Ra<sub>2</sub>SrWO<sub>6</sub> (space group C2/m) was studied in r2SCAN, where its volume equals 16.4 Å³ per atom.
PrN<sub>2</sub> (space group I4/mmm) was studied in a learned potential, at 300 K with vibrations, on a structure that the potential relaxed and DFT didn't, where its volume at 300 K with vibrations by a learned potential equals 13.35 Å³ per atom.
Within PBEsol, a Ru-on-Co substitution in MnCoB<sub>4</sub> (space group Pmm2) (1 in 4) is found to have a lattice constant a of 2.798 Å, a lattice constant b of 4.393 Å, a lattice constant c of 3.791 Å, a mean distance from the doped site to its 8 nearest neighbours of 2.143 Å and a change in volume per atom of 2.151 %.
K<sub>3</sub>LuBr<sub>6</sub> (space group R-3c) was studied in HSE06, where its calculated least direct gap equals 5.93 eV.
Within an independent-particle absorption spectrum (r2SCAN, shifted to G0W0's gap), LiTaMoO<sub>6</sub> (space group Pbcn) is found to have a birefringence at 285 nm of 0.420, a refractive index at 285 nm of 2.90 and a calculated height of the onset of absorption above the band gap of 0.12 eV.
calcite-type AlBO<sub>3</sub> was studied in PBEsol (remark: without LO-TO splitting), where its highest zone-center phonon frequency equals 1246 cm⁻¹.
Within MACE-MPA-0 (machine-learned potential), SrGaSnH (space group P3m1) is found to have a lowest optical phonon at the zone centre (negative if imaginary) of 99.72 cm⁻¹.
Within r2SCAN, In<sub>2</sub>Se<sub>3</sub> (space group R3m) is found to have a formation energy of -0.69 eV per atom. When In2Se3 (R3m) is measured, the formation enthalpy is -275.8 kJ/mol (recommended value from an assessment of experiments).